{"compound": "tetragonal intermetallic CaScAgAu", "space_group": "P4mm, no. 99", "method": "r²SCAN", "atomic volume [Å³ per atom]": 21.9}
{"compound": "Cu2HgSiSe4", "space_group": "I-42m", "method": "PET-OMAD-S (machine-learned potential)", "atomic volume [Å³ per atom]": 22.0}
{"compound": "trigonal Sc4InGaS2 (scandium indium gallium sulfide)", "space_group": "P-3m1, no. 164", "system": "2 + 2 superlattice", "method": "GGA-PBEsol", "atomic volume [Å³ per atom]": 19.5}
{"compound": "trigonal MgCd7SSe7", "space_group": "P3m1, no. 156", "method": "r²SCAN", "atomic volume [Å³ per atom]": 28.1}
{"compound": "tetragonal intermetallic Fe2PtNi3", "space_group": "P4/mmm, no. 123", "method": "PET-OMat-S (machine-learned potential)", "atomic volume [Å³ per atom]": 12.0}
{"compound": "cubic intermetallic Mg3Ni2Sn", "space_group": "Fd-3m, no. 227", "method": "r²SCAN+rVV10", "atomic volume [Å³ per atom]": 16.8}
{"compound": "orthorhombic Cu2PSe3", "space_group": "Imm2, no. 44", "method": "r²SCAN", "atomic volume [Å³ per atom]": 20.6}
{"compound": "tetragonal intermetallic TiMo2Cu", "space_group": "P4mm, no. 99", "method": "MS-B86bl", "atomic volume [Å³ per atom]": 14.8}
{"compound": "Cu0.125Ag0.875AlTe2", "space_group": "I-42d", "system": "random alloy", "method": "r²SCAN+rVV10", "atomic volume [Å³ per atom]": 29.8}
{"compound": "triclinic Cd3(BO3)2", "space_group": "P-1, no. 2", "experiment": "Cd3(BO3)2 (Pnnm): volume 11.70 Å³/atom (290 K, diffraction)", "method": "r²SCAN", "atomic volume [Å³ per atom]": 12.2}
{"compound": "Zn1.5Ni0.5P2O7", "space_group": "C2/m, no. 12", "system": "randomly substituted solid solution", "method": "r²SCAN+U", "atomic volume [Å³ per atom]": 11.0}
{"compound": "orthorhombic intermetallic SrYPtGa", "space_group": "Amm2, no. 38", "method": "HSE", "atomic volume [Å³ per atom]": 26.4}
{"compound": "tetragonal RbMgCuTe2 (rubidium magnesium copper telluride)", "space_group": "I-4m2, no. 119", "method": "GGA-PBEsol", "atomic volume [Å³ per atom]": 28.9}
{"compound": "tetragonal TiTa2O7 (titanium tantalum oxide)", "space_group": "I-4m2, no. 119", "method": "r²SCAN+rVV10", "atomic volume [Å³ per atom]": 13.0}
{"compound": "pyrite-type PtBi2", "experiment": "volume 25.08 Å³/atom (diffraction)", "method": "r²SCAN+rVV10", "atomic volume [Å³ per atom]": 25.5}
{"compound": "tetragonal intermetallic Ta2Ni2AlIn", "space_group": "P-4m2, no. 115", "method": "HSE", "atomic volume [Å³ per atom]": 16.5}